Computed values

Na2CuSiS4 (I-4) was studied in r²SCAN, where its V/N equals 20.5 Å³/atom. Within SCAN, TiNb₂CoIr₂Al₆ (Cmmm, No. 65) (remark: doubtful: it includes the strain energy of another functional's geometry) is found to have an energy of mixing ΔE_mix (reference states: Ti₃CoIr₂Al₆ and Nb₃CoIr₂Al₆, both in space group Cmmm) of -13.52 meV/atom. Ag(XeF₂)₂(PF₆) (I4/mcm, No. 140) was studied in r2SCAN+rVV10, where its in-plane electron effective mass m*ab equals 1.6 m_0 and its electron effective mass along the c axis equals 3.1 m_0. amorphous Be2Nb2O7 on 4H-SiC was studied in dielectric-dependent PBE0 (remark: a learned potential made the glass), where its calculated energy gap of the insulator equals 5.557 eV. AgCd₂GaS₄ (I4̄2m, No. 121) was studied in r²SCAN, where its position of the strongest infrared absorption band equals 263 1/cm, its maximum IR mode intensity equals 900 km/mol, its total IR intensity equals 2228 km/mol and its highest polar longitudinal optical phonon frequency equals 362 1/cm. Zr₂Ni₃Rh₃ (Pmmm, No. 47) was studied in r²SCAN, where its single-crystal elastic constant C11 equals 305 GPa, its single-crystal elastic constant C12 equals 139 GPa, its single-crystal elastic constant C13 equals 165 GPa, its single-crystal elastic constant C22 equals 293 GPa, its single-crystal elastic constant C23 equals 154 GPa and its single-crystal elastic constant C33 equals 306 GPa. sulvanite-type Cu₃TaS₄ was studied in HSE, where its calculated direct gap Eg^dir equals 3.44 eV, its calculated band gap with SOC equals 2.89 eV and its calculated spin-orbit-corrected direct band-gap energy equals 3.42 eV. In experiments on Cu3TaS4 (P-43m), the band gap is 2.75 eV (powder, optical measurement). Ba2SrCaS4 (P2/m) was studied in r2SCAN+rVV10, where its hole effective mass along a direction 11° from [101̄] equals 0.96 m_0 and its hole effective mass perpendicular to that direction equals 1.0 m_0. KNdTe₂ (0001) grown on InSe (0001) (P6̄m2) was studied in r2SCAN+rVV10 with HSE06 band edges (remark: 4f levels left out), where its valence band offset ΔEv (positive if lower in InSe) equals 1.52 eV and its conduction band offset ΔEc (positive if lower in InSe) equals 2.01 eV. Within r2SCAN+rVV10, the Sr-ended SrHfO₃ (101)–Cu (111) interface is found to have an equilibrium interfacial distance d0 of 2.43 Å. Within an estimate of Ce³⁺'s light (r2SCAN+U ΔSCF and a learned potential's force constants), LiGd₂SiB₃O₁₀ (Pc, No. 7) is found to have an estimated Ce³⁺ Stokes shift of 0.19 eV and an estimated spectral width of each of the two luminescence bands of trivalent cerium at 300 K of 190 meV. Within r2SCAN+U, knebelite (MnFeSiO₄) (at T = 600 K) is found to have a phononic part of the thermal conductivity for heat flow along the crystallographic a axis of 1.4 W m-1 K-1, a κph ∥ b of 2.7 W m-1 K-1 and a lattice thermal conductivity along the c axis of 2.6 W m-1 K-1. Within r2SCAN+rVV10, MnPo (F4̄3m, No. 216) is found to have a V/N of 33.9 Å³/atom. Ti3Al (P63/mmc) was studied in r²SCAN, where its dimensionless electron–phonon coupling (EPC) strength λ equals 0.22, its proportion of the total e-ph coupling strength λ carried by the three lowest-lying branches equals 21 %, its SC transition temperature (Tc) equals 0.00 K, its Tc (anisotropic) equals 0.00 K, its electronic specific heat coefficient γ including electron-phonon enhancement equals 5.6 mJ/(K² mol of formula units) and its D(EF) including both spins equals 0.48 per eV per atom. Within r2SCAN with HSE06 band edges, V_Cu in Y₃CuO₆ (P1̄, No. 2) is found to have a number of unpaired electrons in the +3 charge state of 2, a number of unpaired electrons in the +2 charge state of 1, a number of unpaired electrons in the +1 charge state of 0.00, a number of unpaired electrons in the 0 charge state of 1, a number of unpaired electrons in the -1 charge state of 0.00 and a number of unpaired electrons in the -3 charge state of 0.00. Within vdW-DF-C09, a neutral Ni-on-Ir antisite (next to 12 Ir) in Ir3Ni (P4/mmm) (32-atom cell) is found to have a DOS near EF (about ±0.4 eV) of 1.241 states/eV per atom. La₆RuBr₁₀ (P1̄, No. 2) was studied in r2SCAN+rVV10 shifted to the HSE06 gap, where its n (λ = 589 nm, E at 33° to a) equals 1.94, its n(589 nm) at 34° from c equals 2.27 and its n(589 nm) at 18° from the b axis equals 2.61. Within r²SCAN, Y2Ag7 (Cmcm) is found to have a PDOS(EF) of yttrium 4d orbitals per eV per atom of Y of 1.42 and a PDOS(EF) of silver 4d orbitals per eV per atom of Ag of 0.071. Gd₂O₃ (110) on CuAlS₂ (110) was studied in r2SCAN+rVV10, where its work of separation (WoS) equals 1.83 J/m2, its shortest interfacial contact distance equals 1.76 Å and its interfacial dipole shift equals -3.41 eV. Within r2SCAN shifted to the HSE06 gap, CsNaRu₂O₈ (C2/m, No. 12) is found to have a calculated onset–gap separation (E_onset − E_gap) of 0.02 eV, a threshold energy for direct absorption of 10 per micrometer of 2.57 eV, a coefficient of direct absorption for 589 nm light of 0.66 per μm and a η_max of an ideal 0.5 μm thick solar cell (direct transitions only) of 15.9 %. KUO₃Br (Cmcm, No. 63) was studied in r²SCAN, where its K-site Vzz equals -1.66 ×10²¹ V/m², its K quadrupolar asymmetry parameter ηQ equals 0.98, its K NQCC (absolute value) equals 2.42 MHz, its maximum potassium nuclear quadrupole resonance (NQR) frequency equals 1.39 MHz, its U-site Vzz equals 60.6 ×10²¹ V/m² and its U quadrupolar asymmetry parameter ηQ equals 0.89. Within PET-OMAD-S (machine-learned potential), Mg₂HgZn₂Te₅ (R3m, No. 160) is found to have an elastic modulus C44 of 11.51 GPa, a ν (Hill average) of 0.346, a longitudinal wave speed cL in a polycrystal of 3.304 km s⁻¹, a polycrystalline transverse sound velocity of 1.605 km s⁻¹ and a Debye temperature from elastic wave velocities of 170.2 K. Cs₂Cu₃IrF₁₂ (R3̄m, No. 166) was studied in r2SCAN+U, where its Cs-site Vzz equals -0.52 ×10²¹ V/m², its Cs quadrupolar asymmetry parameter ηQ equals 0.97, its Cs NQCC (absolute value) equals 0.043 MHz, its maximum cesium nuclear quadrupole resonance (NQR) frequency equals 0.008 MHz, its Cu-site Vzz equals -22.2 ×10²¹ V/m² and its Cu quadrupolar asymmetry parameter ηQ equals 0.09. In0.125Al0.875P/GaAs0.0625P0.9375 on Al0.5Ga0.5P(001) was studied in HSE06 + spin-orbit coupling, where its conduction band offset ΔEc (positive if lower in In₀.₁₂₅Al₀.₈₇₅P) equals 0.536 eV, its valence band offset ΔEv (positive if lower in GaAs₀.₀₆₂₅P₀.₉₃₇₅) equals -0.472 eV, its calculated bandgap of In₀.₁₂₅Al₀.₈₇₅P equals 2.117 eV and its calculated bandgap of GaAs₀.₀₆₂₅P₀.₉₃₇₅ equals 2.181 eV. the (100) Cs₂CaTe₂ surface (Ibam, No. 72) was studied in r²SCAN, where its surface energy per unit area equals 0.22 J/m2. Within r²SCAN, C₁₄H₁₆ (P1̄, No. 2) is found to have a r²SCAN energy gap without spin-orbit interaction of 4.47 eV. O (Cmme, No. 67) was studied in RPA@r2SCAN (remark: doubtful: it includes the strain energy of another functional's geometry), where its ΔE (vs. C2/m phase) equals 207.0 meV/atom. Ba₂CaCu₂CdO₆ (P4/mmm, No. 123) was studied in r²SCAN, where its in-plane electron effective mass m*ab equals 0.67 m_0 and its electron effective mass along the c axis equals 24 m_0. Within r2SCAN+rVV10 shifted to the HSE06 gap, Rb₄AgAuBi₂ (C2/m, No. 12) is found to have a refractive index n along [010] at λ = 589 nm of 3.58, a n(589 nm) at 24° from c of 4.19 and a n (λ = 589 nm, E at 24° to a) of 5.09. Within r2SCAN+rVV10, Cs₂NaBiBr₆ (P2₁/c, No. 14) is found to have a CBM effective mass of 0.58 m_0. Within r²SCAN, Ti2W (I4/mmm) (-1.5% biaxial strain in the (001) plane) is found to have a DOS near EF (about ±0.2 eV) of 1.533 states/eV per atom, a mean Fermi speed of 2.934 10⁵ m/s, an E_strain of 5.123 meV/atom and a ⟨σ∥⟩ (tension positive) of -3.471 GPa. Within r2SCAN+U with independent particles and r2SCAN+U's gap, where absorption reaches 1 per μm, Ra2Cu3O5 (Cmmm) (remark: by direct transitions alone, 0.33 eV above the indirect gap) is found to have an absorption onset (α = 1 μm⁻¹) of 1.38 eV.